Simulation summary

Formula & Symmetry & System & Method & Remark & Result & measured \\
\hline
P-3m1 Ca(OH)2(0001) on Fm-3m Ni(111) & - & - & r²SCAN+rVV10 & an idealized interface; this method failed its lab check & clamped-ion inverse interface capacitance 0.4 m²/F; ΔEOT (frozen ions) 0.1 angstrom & - \\
Pd3Au2Sn8 & Cmmm & - & r2SCAN & - & density of states at the Fermi level 0.45 per eV per atom & - \\
Mg$_{4}$In$_{2}$Sn$_{3}$ & P$\bar{1}$, no. 2 & - & r2SCAN & - & unscreened free-carrier plasma energy ħω_p 6.64 eV; smallest principal value of unscreened ħω_p 6.18 eV; lowest bulk plasmon energy 12.32 eV; negative of the ratio of the real to the imaginary part of the permittivity at 633 nm 1.3; solar absorptance at zero transmittance 17 %; T$_{vis}$ of a 10 nm film 13 % & - \\
ordered Ag$_{2}$In$_{0.5}$Ga$_{0.5}$ & C2/m, no. 12 & - & r2SCAN & - & density of states at the Fermi level 0.29 per eV per atom & - \\
SnPbBiSbO$_{4}$Cl$_{2}$ & Amm2, no. 38 & 1 + 1 superlattice & MACE-MPA-0 (machine-learned potential) & - & formation energy per atom -1.4 eV per atom & - \\
Zn$_{3}$Sb$_{2}$(NH$_{3}$)$_{12}$S$_{8}$·2NH$_{3}$ & P$\bar{1}$, no. 2 & - & r²SCAN+rVV10 & - & mean net atomic charge of Zn from Bader analysis 1.18 e; mean net atomic charge of Sb from Bader analysis 1.67 e; mean net atomic charge of N from Bader analysis -1.19 e; mean net atomic charge of H from Bader analysis 0.41 e; mean net atomic charge of S from Bader analysis -0.94 e & - \\
Hf$_{3}$NbC$_{2}$N$_{2}$ & P4mm, no. 99 & - & SCAN & - & atomic volume 12 Å^3/atom & - \\
Sc$_{3}$TaAl$_{8}$ & R3m, no. 160 & - & r2SCAN & - & ρλ product along the least favorable axis 41.7 ×10⁻¹⁶ Ω m² & - \\
monoclinic cobalt metagermanate & - & at 300 K & r²SCAN+U & - & cubic anharmonicity of the forces at classical thermal amplitudes as a percentage of the harmonic term 15; four-phonon percentage of the total scattering rate of heat-carrying phonons 4; percentage contribution of tunneling to thermal conductivity 5 & - \\
C$_{17}$H$_{11}$IN$_{6}$ & Cc, no. 9 & - & r²SCAN+rVV10 & - & Bader volume averaged over C sites 9.9 Å³; Bader volume averaged over H sites 6.4 Å³; Bader volume averaged over N sites 17.4 Å³; Bader volume averaged over I sites 55.8 Å³ & - \\
C$_{8}$H$_{6}$Br$_{4}$ & P$\bar{1}$, no. 2 & at 4 GPa & PET-OMAD-S+D3(BJ) (machine-learned potential) & - & atomic volume 11 Å^3/atom & C8H6Br4 (P-1) at ambient pressure: volume = 14.70 Å³/atom (100 K, diffraction) \\
BiCrO$_{4}$F & C2/m, no. 12 & (001) face, top layer O, then CrO, from the bulk band edges & r2SCAN & - & surface electron affinity 6.1 eV & - \\
Y$_{2}$InN & Cmcm, no. 63 & - & r2SCAN & - & mean net atomic charge of Y from Bader analysis 1.55 e; mean net atomic charge of In from Bader analysis -1.05 e; mean net atomic charge of N from Bader analysis -2.05 e & - \\
LaCu$_{3}$Te$_{3}$ & R$\bar{3}$, no. 148 & - & r²SCAN+rVV10 and r²SCAN & - & strongest infrared line wavenumber 134 cm⁻¹; integrated intensity of the strongest infrared absorption band 367 km/mol; combined IR intensity of all vibrational modes 928 km/mol; highest polar longitudinal optical phonon frequency 183 cm⁻¹ & - \\
Ti$_{2}$CuGa$_{3}$ & Fmmm, no. 69 & - & r2SCAN & - & calculated E$_{gap}$ 0.0 eV & - \\
Ag$_{2}$MgGeO$_{4}$ & I$\bar{4}$, no. 82 & Sr-on-Ag substitution (Sr$_\text{Ag}$), site 2c at 0 0.5 0.25 & r²SCAN with HSE06 band edges & further charges may be stable & charge-state transition level (+/0) under the CBM 0.05 eV & - \\